{"compound": "gallium arsenide", "system": "-0.5% uniaxial strain parallel to [110]", "method": "GGA-PBE", "V/N [Å3/atom]": 23.7, "measured": "unstrained GaAs (F-43m): volume = 22.59 Å³/atom (diffraction)"}
{"compound": "WTiGe", "space_group": "R3m", "method": "MACE-MPA-0 (machine-learned potential)", "remark": "doubtful: it relaxed to a cell whose proportions differ from the given one's by over 8%", "V/N [Å3/atom]": 15.9}
{"compound": "NiNb4B", "space_group": "P4/mcc", "method": "r2SCAN+rVV10", "V/N [Å3/atom]": 14.5}
{"compound": "CsCoI3", "space_group": "P63/mmc", "method": "GGA-PBE", "V/N [Å3/atom]": 40.0}
{"compound": "ThMn2O6", "space_group": "P-31m", "method": "r2SCAN meta-GGA", "V/N [Å3/atom]": 11.8}
{"compound": "Mg2PI", "space_group": "R-3m", "method": "PET-OMAD-S (machine-learned potential)", "V/N [Å3/atom]": 23.1}
{"compound": "antifluorite lithium sulfide", "space_group": "Fm-3m", "system": "(111) plane strained biaxially by -2.4%", "method": "GGA-PBEsol", "V/N [Å3/atom]": 14.5, "measured": "unstrained Li2S (Fm-3m): volume = 15.62 Å³/atom (diffraction)"}
{"compound": "MnVBO4", "space_group": "Pnma", "method": "r2SCAN meta-GGA", "V/N [Å3/atom]": 9.8}
{"compound": "IrYbB4", "space_group": "Cmmm", "method": "r2SCAN meta-GGA", "V/N [Å3/atom]": 10.0}
{"compound": "UWC2", "space_group": "Pnma", "method": "GGA-PBE", "V/N [Å3/atom]": 12.6}
{"compound": "wolframite-type magnesium tungstate", "space_group": "P2/c", "method": "rev-vdW-DF2", "V/N [Å3/atom]": 11.1, "measured": "volume = 10.98 Å³/atom (diffraction)"}
{"compound": "ordered Ba0.5Sr0.5", "space_group": "P-6m2", "method": "GGA-PBEsol", "V/N [Å3/atom]": 54.9}
{"compound": "AgRh3", "space_group": "Pm-3m", "method": "GGA-PBEsol", "V/N [Å3/atom]": 14.3}
{"compound": "KTi2F6", "space_group": "P4/nmm", "method": "r2SCAN meta-GGA", "V/N [Å3/atom]": 14.9}
{"compound": "Ba2PCl", "space_group": "R-3m", "method": "PET-OMAD-S (machine-learned potential)", "V/N [Å3/atom]": 34.2, "measured": "volume = 35.15 Å³/atom (diffraction)"}
{"compound": "orthorhombic perovskite magnesium metagermanate", "system": "NSP calculation", "method": "r2SCAN+U", "V/N [Å3/atom]": 9.7, "measured": "MgGeO3 (C2/c): volume = 10.88 Å³/atom (293 K, diffraction)"}